Calculated properties

1. PtNi3O6 (R3), Au substituting for Ni (site 3 of 3), 1 in 12: HSE calculated largest energy gap near the Fermi level 1.671 eV, calculated HOMO-LUMO gap 1.671 eV, total spin magnetic moment of the cell 1 μB, largest local spin magnetic moment μ_spin 1.735 μB
2. orthorhombic copper germanate (Pmma), point defect Bi_Ge, 25% Bi doping: HSE06+D3(BJ) (remark: not the ground state; doubtful) calculated largest energy gap near the Fermi level 0.590 eV [experimental value: undoped CuGeO3 (Pmma): optical gap = 3.5 eV (roughly, at an unstated temperature, from the absorption edge)]
3. In6Ga2Se7S (P3m1), point defect In_i^×, periodic cell with 48 atoms: r2SCAN+rVV10 calculated largest energy gap near the Fermi level 0.697 eV, calculated HOMO-LUMO gap 0.000 eV
4. KTaN2 (I-42d): BEEF-vdW calculated largest energy gap near the Fermi level 2.753 eV, calculated HOMO-LUMO gap 2.753 eV [experimental value: KTaN2 (Pbca): band gap = 2.5 eV (powder, diffuse reflectance)]
5. Sc3AlO6 (C2/m), Zr substituting for Sc (5-fold site), 1 in 12: r²SCAN calculated largest energy gap near the Fermi level 3.301 eV, calculated HOMO-LUMO gap 0.513 eV
6. CrZnSF5 (P1), point defect V_F^× (site 8 of 10), periodic cell with 32 atoms: HSE (remark: doubtful: a label or description may not fit the structure that was computed) calculated largest energy gap near the Fermi level 1.866 eV, calculated HOMO-LUMO gap 1.866 eV
7. smirnite (Bi2TeO5), vanadium substituting for Te, site fraction 1/4: HSE06+D3(BJ) (remark: doubtful) calculated largest energy gap near the Fermi level 2.465 eV [experimental value: undoped Bi2TeO5 (Aem2): band gap = 3.21 eV]
8. Ta4Co5Sb5 (I-4), Pd substituting for Co (7-fold site), 1 in 10: HSE calculated largest energy gap near the Fermi level 1.341 eV, calculated HOMO-LUMO gap 0.000 eV
9. WSe2 (P-6m2), Ta substituting for W (site 1 of 3), 1 in 12: r2SCAN+rVV10 calculated largest energy gap near the Fermi level 0.914 eV, calculated HOMO-LUMO gap 0.000 eV [experimental value: WSe2 (P-6m2): optical gap = 1.65 eV (film, 1 layer, A exciton absorption peak)]
10. kesterite copper zinc germanium sulfide, point defect Pt_Zn, site fraction 1/5: r2SCAN+rVV10 calculated largest energy gap near the Fermi level 0.436 eV, calculated HOMO-LUMO gap 0.000 eV [experimental value: undoped Cu2ZnGeS4 (I-4): band gap = 2.07 eV (300 K, optical transmission)]
11. TiS3 (P21/m): r²SCAN calculated largest energy gap near the Fermi level 0.492 eV, calculated HOMO-LUMO gap 0.492 eV [experimental value: band gap = 1.3 eV]
12. CsRbTe (P4/nmm), neutral Rb vacancy, 24-atom cell: HSE (remark: doubtful: the k-mesh, or the interpolation on it, may be too coarse) calculated largest energy gap near the Fermi level 2.366 eV, calculated HOMO-LUMO gap 0.119 eV
13. LiHg2TlS4 (I-42m), point defect Sb_Hg, site fraction 1/8: HSE calculated largest energy gap near the Fermi level 0.719 eV, calculated HOMO-LUMO gap 0.000 eV
14. Fr2CdTe2 (Ibam), point defect Sb_Te, site fraction 1/12: HSE calculated largest energy gap near the Fermi level 1.109 eV, calculated HOMO-LUMO gap 1.109 eV, total spin magnetic moment of the cell 1 μB, largest local spin magnetic moment μ_spin 0.436 μB
15. In2Ga2PAs3 (P-4m2), point defect Be_Ga, site fraction 1/8: HSE calculated largest energy gap near the Fermi level 1.030 eV, calculated HOMO-LUMO gap 0.000 eV
16. W3Se2Te4 (P-6m2): HSE calculated largest energy gap near the Fermi level 0.633 eV, calculated HOMO-LUMO gap 0.633 eV
17. BaSi4O9 (P-6c2), Ga substituting for Si (6-fold site), 1 in 8: TASK calculated largest energy gap near the Fermi level 6.955 eV, calculated HOMO-LUMO gap 0.000 eV
18. Ba2Lu2O5 (P4/mmm): DD-PBE0 calculated largest energy gap near the Fermi level 4.149 eV, calculated HOMO-LUMO gap 4.149 eV
19. Bi3AsSe3 (P2_1/m): HSE calculated largest energy gap near the Fermi level 0.833 eV, calculated HOMO-LUMO gap 0.833 eV
20. orthorhombic silicon disulfide, point defect Ir_Si, site fraction 1/16: r2SCAN+rVV10 calculated largest energy gap near the Fermi level 0.864 eV, calculated HOMO-LUMO gap 0.639 eV
21. YRhH6 (R-3m): GW (G0W0@r2SCAN) calculated largest energy gap near the Fermi level 2.568 eV, calculated HOMO-LUMO gap 2.568 eV
22. hexacyanocobaltic acid (CoC6N6H3) (P-31m), point defect N_i^×, periodic cell with 32 atoms: GGA-PBEsol calculated largest energy gap near the Fermi level 3.347 eV, calculated HOMO-LUMO gap 3.347 eV
23. Ca3SiO (Imma), point defect S_Si, site fraction 1/6: r2SCAN+rVV10+SOC calculated largest energy gap near the Fermi level 0.495 eV, calculated HOMO-LUMO gap 0.000 eV [experimental value: undoped Ca3SiO (Imma): band gap = 0.87 eV (powder, diffuse reflectance)]